Computed values

Q: What does DFT (r2SCAN) give for SmPt₂Ge₂ (space group P4/nmm)?
A: The atomic volume is 18.7 Å³ per atom.

Task: estimate the MACE-MPA-0 (machine-learned potential) result for ZrFeRhGa (space group F4̄3m).
Answer: atomic volume 15.1 Å³ per atom

Q: What does DFT (r2SCAN) give for V₆GaAl₅ (space group Immm)?
A: The atomic volume is 14.5 Å³ per atom.

Task: estimate the DFT (LDA) result for LaBiAl2O6 (space group Imm2).
Answer: atomic volume 10.6 Å³ per atom

Q: What does DFT (r2SCAN) give for V₂RhIr (space group Amm2)?
A: The atomic volume is 13.5 Å³ per atom.

Q: What does DFT (r2SCAN) give for TiWCu (space group P4/nmm) (under biaxial strain of +3.6% in the (110) plane)?
A: The atomic volume is 15.2 Å³ per atom.

In the lab, unstrained GeS2 (I-42d) shows a volume of 22.88 Å³/atom (diffraction).
Q: What does DFT-PBEsol give for germanium disulphide (GeS₂) (space group I4̄2d) (under biaxial strain of +2% in the (100) plane)?
A: The atomic volume is 24.0 Å³ per atom.

Experiment gives unstrained Na2Ba2UO2S4 (P-1) a volume of 22.92 Å³/atom (100 K, diffraction).
Q: What does DFT-PBEsol give for Na₂Ba₂UO₂S₄ (space group P1̄) (uniaxial strain ∥ [001]: +2.4%)?
A: The atomic volume is 22.9 Å³ per atom.

Task: estimate the DFT (r2SCAN) result for Y₃Mg₄Rh₄ (space group Immm).
Answer: atomic volume 20.0 Å³ per atom

Task: estimate the MACE-MPA-0 (machine-learned potential) result for MgLa₂SiO₆ (space group I4/m) (under biaxial strain of +1.2% in the (001) plane).
Answer: atomic volume 11.5 Å³ per atom

Task: estimate the PET-OMAD-S+D3(BJ) (machine-learned potential) result for ordered Mg₀.₅Cd₀.₅Se₀.₂₅Te₀.₇₅ (space group Amm2).
Answer: atomic volume 30.8 Å³ per atom

Task: estimate the r2SCAN+rVV10 result for RbKNa2Te2 (space group P4mm).
Answer: atomic volume 35.5 Å³ per atom

Q: What does DFT (r2SCAN) give for ZnInAsSe (space group Pmn2₁)?
A: The atomic volume is 25.6 Å³ per atom.

Q: What does DFT (r2SCAN) give for ordered HgSe₀.₅S₀.₅ (space group I4̄2d)?
A: The atomic volume is 27.8 Å³ per atom.

Task: estimate the hybrid DFT (HSE06) result for RbNa2Tl4I7 (space group I4/mmm).
Answer: atomic volume 43.3 Å³ per atom

Q: What does rSCAN give for Na₂AuCl (space group Fm3̄m)?
A: The atomic volume is 22.6 Å³ per atom.